First-principles data

Within r2SCAN+SOC, CuGa2AsTe2 (I-4m2, no. 119) (remark: The undoped crystal's own electrons and holes change the coefficient by 10 μV/K or more up to 10¹⁹ per cm³ at 600 K and up to 10¹⁹ at 900 K, and the second set's often at heavier doping and lower temperature too. Those values, of which some even have their sign reversed, hang on the gap, and on giving electrons and holes the same relaxation time. r2SCAN usually makes a gap too narrow. HSE06 gives these bands a gap of 0.77 eV) is found to have a 300 K thermoelectric power (TEP) without doping of -360 μV/K, a 600 K thermoelectric power (TEP) without doping of -230 μV/K and a 900 K thermoelectric power (TEP) without doping of -184 μV/K. CdGaSbS (R3m, no. 160) was studied in r2SCAN+SOC (remark: The undoped crystal's own electrons and holes change the coefficient by 10 μV/K or more up to 10¹⁸ per cm³ at 600 K and up to 10¹⁹ at 900 K, and the second set's often at heavier doping and lower temperature too. Those values hang on the gap, and on giving electrons and holes the same relaxation time. r2SCAN usually makes a gap too narrow. HSE06 gives these bands a gap of 0.68 eV), where its intrinsic electrical conductivity in the a direction divided by the relaxation time at room temperature equals 0.00077 ×10¹⁸ per Ω m s, its intrinsic electrical conductivity in the a direction divided by the relaxation time at 600 K equals 0.067 ×10¹⁸ per Ω m s, its intrinsic electrical conductivity in the a direction divided by the relaxation time at 900 K equals 0.38 ×10¹⁸ per Ω m s, its ratio of c-axis electrical conductivity to relaxation time at room temperature without doping equals 0.00046 ×10¹⁸ per Ω m s, its ratio of c-axis electrical conductivity to relaxation time at 600 K without doping equals 0.047 ×10¹⁸ per Ω m s and its ratio of c-axis electrical conductivity to relaxation time at 900 K without doping equals 0.29 ×10¹⁸ per Ω m s. potassium hexachlorotantalate(IV) (Fm-3m, no. 225) was studied in r2SCAN+rVV10, where its energy above the convex hull equals 7 meV/atom, its E_coh equals 3.96 eV atom⁻¹, its mass density equals 3.33 g/cc and its formation energy E_f calculated with spin–orbit coupling (SOC) equals -1.952 eV atom⁻¹. As measured, it has a formation enthalpy of -1684 kJ/mol, or -1.939 eV/atom (powder, 298.15 K, National Bureau of Standards evaluation of thermochemical measurements). As measured, K2TaCl6 (phase not stated) has a density of 3.017 g/cm³. Cd2Zn2STe3 (Pmm2, no. 25) was studied in PBEsol, where its softest optical mode frequency at q = 0 (negative if unstable) equals 34.77 cm⁻¹. Within r2SCAN+rVV10, MoBr6 (R-3, no. 148) (at p = 2 GPa) is found to have a softest optical mode frequency at q = 0 (negative if unstable) of 62.72 cm⁻¹. TiMnRu2 (Fm-3m, no. 225) was studied in r²SCAN (remark: metallic, and in good metals electrons carry most of the heat), where its K/μ equals 2.02, its longitudinal wave velocity equals 6.24 km/s, its shear wave velocity equals 3.41 km/s, its average sound velocity equals 3.80 km/s, its Debye temperature TD equals 470 K and its minimum phonon thermal conductivity equals 1.3 W/m·K. the Na(110)/Ga2O3(010) (β-gallia type) interface was studied in r2SCAN+rVV10 (remark: this method failed its lab check), where its work of separation (WoS) equals 1.84 J m-2, its Wad (capped at 2γ_metal) equals 0.53 J m-2 and its Young's contact angle equals 0 degrees. Within r²SCAN, YRhSbO (P4/nmm) is found to have a Vzz(Y) of 9.04 ×10²¹ V/m², an electric field gradient asymmetry η at the yttrium nucleus of 0.00, a Vzz(Rh) of 4.21 ×10²¹ V/m², an electric field gradient asymmetry η at the rhodium nucleus of 0.00, a Vzz(Sb) of -9.40 ×10²¹ V/m² and an electric field gradient asymmetry η at the antimony nucleus of 0.00. Hf2SnS2Se4 (P3m1, no. 156) (uniaxial strain ε = -1% along [11-20]) was studied in r2SCAN+D3(BJ), where its ΔE vs. the undeformed cell equals 0.953 meV/atom and its σ (uniaxial, tension positive) equals -1.254 GPa. Nb4Mn4Ni4Al3Ga (P-43m, no. 215) was studied in HSE06 (remark: doubtful: it includes the strain energy of another functional's geometry), where its formation enthalpy equals 0.08 eV atom⁻¹. Within PBEsol, Hf3ZrCN3 (Pm-3m, no. 221) (biaxially strained by -0.8% in the (110) plane) (remark: without LO-TO splitting) is found to have a maximum zone-center phonon frequency (no LO-TO splitting) of 596 cm⁻¹. Within r²SCAN, CsInSn2F8 (P-1, no. 2) is found to have an electron occupation of the 5s subshell per tin atom of 1.7, an occupied Sn 5s band centre relative to the VBM of -2.89 eV, an electron occupation of the 5p subshell per tin atom of 0.9, an occupied Sn 5p band centre relative to the VBM of -3.14 eV, an electron occupation of the 2p subshell per fluorine atom of 5.6 and an occupied F 2p band centre relative to the VBM of -3.63 eV.